DFT results

## Sc₄AuAl₃ (space group P4/mmm, no. 123)
r2SCAN results
hyperbolic bandwidth: 0.00 eV
interband ε_2 averaged over 800–2500 nm: 32

## Zn(IO3)2 (space group P21)
r2SCAN results
average second-order on-site IFC of Zn atoms: 127 N/m
average second-order on-site IFC of I atoms: 602 N/m
average second-order on-site IFC of O atoms: 213 N/m

## TiRuNiZn (space group Pmmm, no. 47)
PET-OMat-S (machine-learned potential) results
lowest optical-branch frequency at the BZ center (negative for an imaginary mode): 142.0 cm⁻¹

## MgB₄ (space group Pnma, no. 62)
r2SCAN results
α_V/3 at 300 K: 5.7 10⁻⁶/K
α_L (full QHA, 300 K): 5.9 10⁻⁶/K
thermodynamic Gruneisen parameter (300 K): 1.05
(∂P/∂T)_V at 300 K: 2.7 MPa/K
zero-point volume expansion: 1.23 % of volume
mean atomic volume V_at (T = 300 K): 9.02 Å³ per atom
measured: volume = 9.04 Å³/atom (diffraction)

## (010)-oriented CaLaO₄ surface (space group Cm, no. 8), 4.0 Å film
PBEsol results
DOS within ~0.2 eV of E_F: 1.041 states/eV per atom

## Y₂ZrFe₉ (space group R-3m, no. 166)
r2SCAN results
ħω_p: 2.85 eV
root mean square (RMS) electron velocity on the Fermi surface: 2.75 ×10⁵ m/s
ρλ: 20.5 ×10⁻¹⁶ Ω m²
ω_p,min: 2.38 eV
Drude plasma energy (maximum over directions): 3.06 eV
ρλ product along the best axis: 18.3 ×10⁻¹⁶ Ω m²

## PbAt₂, atomically thin sheet, two layers, parallel, At over Pb
HSE06 results
CBM depth below vacuum: 3.76 eV

## Na₂Nb₄O₇(SeO₃)₄ (space group P-1, no. 2)
HSE06 results
theoretical electronic band gap: 3.85 eV

## Sc2TeO6 (space group P42/mnm)
r²SCAN+SOC results
magnitude of the valence-band spin splitting: 0.00 meV
spin-splitting parameter α of the valence band: 0.00 eV Å
conduction-band spin splitting: 0.00 meV
spin-splitting strength α in the conduction band: 0.00 eV Å

## K2PbNpCl8 (space group P2/m)
r²SCAN+U results
energy above the ground-state hull: 64 meV atom⁻¹
mass density: 3.26 g cm⁻³

## C₁₂H₁₄CuN₄O₅ (space group C2, no. 5)
HSE06 results
ε_∞: 2.81
refractive index: 1.68
linear birefringence: 0.201
sub-bandgap reflectance: 0.064
electronic contribution to the polarizability: 29.5 Å³ per formula unit

## PtGa2 on 4H-SiC(000-1)
r2SCAN results
interfacial energy γ: 1.63 J/m2

## PTeCl₉ (space group Ima2, no. 46)
r²SCAN+rVV10 results
electron DOS effective mass: 3.4 m_e
CB effective density of states at 300 K: 1.5e+20 cm⁻³
energy separation to the next conduction band: 0.02 eV
m_h: 1.8 m_e
density of states effective mass of holes: 2.4 m_e
effective density of states for holes at T = 300 K: 9.6e+19 cm⁻³

## BaB8 (space group P4/mmm)
r2SCAN results
K_0: 147 GPa

## SrCa3F8 (space group Pm-3m)
r2SCAN results
specific heat c_v at 298 K: 0.734 J/g·K

## Ba₂Ca₂Zn₂AsPBi₂ (space group Cm, no. 8)
r2SCAN results
remark: doubtful: the result may have an error that comes from the set-up or the analysis
avg. 1NN shell distance (Zn site): 2.778 Å